Calculated properties

r²SCAN gives CeNH [F-43m] an atomic volume of 13.3 Å^3/atom. GGA-PBEsol predicts that Ge1 O1 Sr3 [Pnma] has an atomic volume of 25.3 Å^3/atom. As measured, Ge1 O1 Sr3 (Pnma) has a volume of 25.73 Å³/atom (diffraction). r²SCAN predicts that Cu9 Ni2 Pd1 [P4/mmm] has an atomic volume of 11.6 Å^3/atom. r²SCAN predicts that scheelite-type BaWO4 [I4_1/a] has an atomic volume of 16.9 Å^3/atom. r²SCAN predicts that Bi2 Cl1 O4 Pu1 [P4/mmm] has an atomic volume of 17.2 Å^3/atom. r²SCAN gives Hg1 O2 Yb1 [R-3m] an atomic volume of 16.9 Å^3/atom. r2SCAN+D3(BJ) predicts that ordered Cd0.5Hg0.5S [C2] has an atomic volume of 22.1 Å^3/atom. r²SCAN predicts that Ca3 Pd1 [Pnma] has an atomic volume of 31.5 Å^3/atom. GGA-PBEsol predicts that Cl4 K2 Pb1 [C2/m] (+0.8% biaxial strain in the (001) plane) has an atomic volume of 30.8 Å^3/atom. GGA-PBEsol gives Ta2PtSn3 [Pmma] an atomic volume of 20.0 Å^3/atom. r²SCAN predicts that La2Ti2O7 [C2/m] has an atomic volume of 16.5 Å^3/atom. Experiment gives La2Ti2O7 (P21) a volume of 12.65 Å³/atom (diffraction). r²SCAN predicts that Bi2 C1 Pu2 Sc2 [I4/mmm] has an atomic volume of 24.6 Å^3/atom.